Computed values

gallium(II) sulfide (space group R$\bar{3}$m), atomically thin sheet, 1 layer
functional: rev-vdW-DF2
cleavage energy: 0.26 J/m^2

SnPt$_{2}$S$_{6}$ (space group C2/m), atomically thin sheet, 2 layers
functional: rev-vdW-DF2
cleavage energy: 0.28 J/m^2

cesium magnesium chloride (space group R$\bar{3}$m)
functional: HSE06
calculated smallest direct gap: 6.69 eV
measured: CsMgCl3 (P63/mmc): band gap = 8.5 eV

AlBiO$_{3}$ (space group R$\bar{3}$), +2.4% biaxial strain in the (0001) plane
functional: HSE06@PBE
calculated VBM–CBM gap: 3.91 eV

Al$_{2}$InGa$_{3}$As$_{2}$N$_{4}$ (space group P1)
functional: PET-MAD-S 1.6 (machine-learned potential)
volume per atom: 14.8 Å³/atom

MgPtGe (space group F-43m), compare: structure
functional: RPBE against the same structure
E − E$_{ref}$ (RPBE, ref: lower-energy structure in the trial report): 38 meV atom⁻¹

body-centered cubic niobium, +0.75% biaxial strain in the (001) plane
functional: PBEsol
mean density of states in a window of roughly ±0.2 eV centred on E$_{F}$: 1.504 states/eV per atom
mean Fermi speed: 5.630 10⁵ m/s
polarization-averaged intraband plasma energy: 9.332 eV
ω$_{p}$ (basal plane): 9.280 eV
Drude ħω_p (c-axis component): 9.435 eV
orientation-averaged ρλ product: 3.853 10⁻¹⁶ Ω m²
measured: unstrained Nb (Im-3m): plasma energy = 7.21 eV (from infrared Drude fit, optical), product of resistivity and mean free path = 3.72 10⁻¹⁶ Ω m² (the material constant of Mayadas et al.)

K$_{2}$Ni$_{3}$Se$_{4}$ (space group Fddd)
functional: r2SCAN+rVV10
formation energy: -0.73 eV per atom

β-tin monosulfide (space group Cmcm)
functional: vdW-DF-cx
calculated VBM–CBM gap: 0.16 eV
measured: SnS (orthorhombic, Pnma): band gap = 1.08 eV (single crystal, 300 K, indirect, optical absorption)

beta-lithium aluminide, at 15 GPa
functional: r²SCAN
remark: doubtful
mean density of states in a window of roughly ±0.2 eV centred on E$_{F}$: 0.121 states/eV per atom

LaYGeI2 (space group R3m), sheet, 2 layers
functional: PBE+D3(BJ)
cleavage energy: 0.26 J/m^2

lead cadmium tungsten oxide Pb2CdWO6 (space group Pc)
functional: r²SCAN
volume per atom: 14.3 Å³/atom

MgTiN2 (space group P3m1)
functional: PBE
mass per unit volume: 3.75 g/cm3
energy of cohesion: 5.50 eV per atom

lithium pyrosilicate (space group P$\bar{4}$2$_{1}$m)
functional: r²SCAN
mass per unit volume: 2.44 g/cm3
energy of cohesion: 5.19 eV per atom

Sc$_{6}$Ni$_{7}$Al$_{16}$ (space group Fm$\bar{3}$m)
functional: r²SCAN
formation energy: -0.64 eV per atom

magnesium silicide (space group Fm$\bar{3}$m), -1.5% biaxial strain in the (001) plane
functional: PBEsol
remark: doubtful: the gap is so narrow that the bands may be crossed or inverted
calculated minimum direct band gap: 1.984 eV
measured: unstrained Mg2Si (fluorite, Fm-3m): smallest direct gap = 2.1 eV (Γ15 to Γ1 transition, from optical spectra)

HoScB$_{4}$ (space group Pmmm)
functional: a learned potential, quasi-harmonic to first order, on a structure that the potential relaxed and DFT didn't
orientationally averaged coefficient of linear thermal expansion α at room temperature from a machine-learned interatomic potential: 6.3 ×10⁻⁶ K⁻¹
average coefficient of linear thermal expansion between 300 and 1000 K from a machine-learned interatomic potential: 8.1 ×10⁻⁶ K⁻¹
Grüneisen γ (300 K, ML potential): 1.29
thermal pressure coefficient αK_T at room temperature (MLIP): 3.35 MPa/K
lattice thermal expansion coefficient (1/a)(da/dT) at room temperature with an ML potential: 5.3 ×10⁻⁶ K⁻¹
coefficient of thermal expansion in the b direction at room temperature calculated with a machine learning interatomic potential: 6.3 ×10⁻⁶ K⁻¹

cubic antiperovskite Ca$_{3}$NSb, +1.6% uniaxial strain along [001]
functional: LDA
remark: doubtful: the gap is so narrow that the bands may be inverted
hole effective mass (harmonic mean over directions): 0.140 mₑ

layered perovskite Sr$_{2}$VO$_{4}$
functional: r2SCAN+U+rVV10
mass per unit volume: 5.19 g/cm3
decomposition energy ΔE$_{d}$ (compound minus competing phases): -18 meV atom⁻¹

NaSi$_{2}$BO$_{6}$ (space group C2), gap: HSE06, wavelength: 589, thickness: 500
functional: an independent-particle absorption spectrum (r2SCAN, shifted to HSE06's gap)
calculated blueshift of the optical absorption onset from the electronic band gap: 1.31 eV
difference in optical absorption threshold between polarizations: 0.35 eV
α at λ = 589 nm: 0.00 per μm
maximum theoretical power conversion efficiency (PCE) of a solar absorber layer 500 nm thick: 0.0 %
n(589 nm): 1.53
refractive-index anisotropy at 589 nm: 0.008

MgFe$_{6}$Ge$_{6}$ (space group P6/mmm)
functional: PBE
mass per unit volume: 7.48 g/cm3
decomposition energy ΔE$_{d}$ (compound minus competing phases): -8 meV atom⁻¹
energy of cohesion: 4.26 eV per atom
total DOS at the Fermi energy: 0.70 per eV per atom
measured: density = 7.3 g/cm³

zinc-blende SiGe
functional: PBEsol
volume per atom: 21.2 Å³/atom

MgSnO$_{2}$ (space group P4mm), at 4 GPa
functional: PBE+D3(BJ)
remark: doubtful
effective mass of electrons: 0.58 mₑ

K2NaCl3 (space group Cmmm)
functional: r²SCAN
mass per unit volume: 2.01 g/cm3
decomposition energy ΔE$_{d}$ (compound minus competing phases): 38 meV atom⁻¹
energy of cohesion: 3.27 eV per atom